Tables give the atomic electron affinity of Br as 3.36 eV.

The atomic electron affinity of Kr is not positive, as its atom forms no stable anion.